Computed values

| crystal | symmetry | case | functional | result | experiment |
|---|---|---|---|---|---|
| Mg4Zr3 | I4/mmm | - | r²SCAN | shear modulus 33.5 GPa; Young's modulus 84.8 GPa; Poisson ratio 0.26; density 3.90 g/cm³; hydrostatic bulk modulus 59.4 GPa; universal anisotropy index 2.5 | - |
| Ba(N3)2 | P2_1/m, No. 11 | - | r²SCAN | electrons per atom (filled shells, Ba 5p) 6.0; band centre from the valence band top (filled shells, Ba 5p) -11.24 eV; electrons per atom (filled shells, N 2p) 3.3; band centre from the valence band top (filled shells, N 2p) -4.11 eV | - |
| Fr2KEuF6 | Fm-3m, No. 225 | - | r2SCAN shifted to the HSE06 gap | onset of direct absorption at 10 per μm 8.35 eV; direct absorption at 589 nm 0.00 per μm; efficiency of an ideal solar cell 0.5 μm thick by direct absorption 0.0 % | - |
| Fe2Ni3 | I4/mmm, No. 139 | - | PBEsol+DMFT | largest lasting moment of a d shell in the paramagnet 2.245 μB; largest instantaneous moment of a d shell 2.596 μB | - |
| A-type Pr2O3 | - | - | r2SCAN+rVV10 | volume 15.8 Å³/atom | Pr2O3 (P321): volume 15.40 Å³/atom (diffraction) |
| Cs3Ho2ScTe6 | C2/m, No. 12 | - | r2SCAN+rVV10 | distance to the next valence band 0.00 eV | - |
| two-layer CaHCl slab | - | - | r2SCAN+rVV10 | work of separation 0.403 J/m²; shear stiffness 72.1 GPa/nm; gap between the layers' outermost nuclei 2.167 Å | - |
| C5H8N4O6 | P-1, No. 2 | - | r2SCAN+rVV10 | bulk modulus 21 GPa | - |
| CaZn2Sb2 | P-3m1 | - | HSE06 with spin–orbit coupling | undoped carriers of each sign (300 K) 2.4e+16 per cm³; undoped carriers of each sign (600 K) 1.3e+18 per cm³; undoped carriers of each sign (900 K) 7.1e+18 per cm³ | - |
| NaNi(SO4)F·2H2O | P2_1/m, No. 11 | - | r2SCAN+U | electrons per atom (filled shells, Ni 3d) 8.2; band centre from the valence band top (filled shells, Ni 3d) -1.88 eV; electrons per atom (filled shells, H 1s) 0.4; band centre from the valence band top (filled shells, H 1s) -7.40 eV; electrons per atom (filled shells, S 3p) 1.2; band centre from the valence band top (filled shells, S 3p) -6.06 eV | - |
| C6H2Br2ClF | P2_1/c, No. 14 | - | r2SCAN+rVV10 | hole mass (along a) 1.8 m_e; hole mass (normal to the ab plane) 18 m_e | - |
| HgIn2Se4 | I-4, No. 82 | - | r2SCAN+rVV10 | density 6.20 g/cm³; energy above competing phases -22 meV/atom; cohesive energy 2.98 eV/atom | density 6.2 g/cm³ |
| SnSeS | P6_3mc, No. 186 | - | r2SCAN+rVV10 | hole mass (in the ab plane) 1.2 m_e; hole mass (along c) 3.1 m_e | - |
| Sr8AuN4 | R-3m, No. 166 | strained +1.2% in shear between [11-20] and [0001] | MACE-MPA-0 (machine-learned potential) | energy relative to the unstrained cell 0.138 meV/atom; shear stress 0.127 GPa | - |
| NbVNi12In2 | I4/mmm, No. 139 | - | GGA-PBEsol | formation energy -0.23 eV/atom | - |
| LiAgB2S4 | I-4, No. 82 | - | r²SCAN | lowest optical phonon at the zone centre (negative if imaginary) 86.37 cm⁻¹ | - |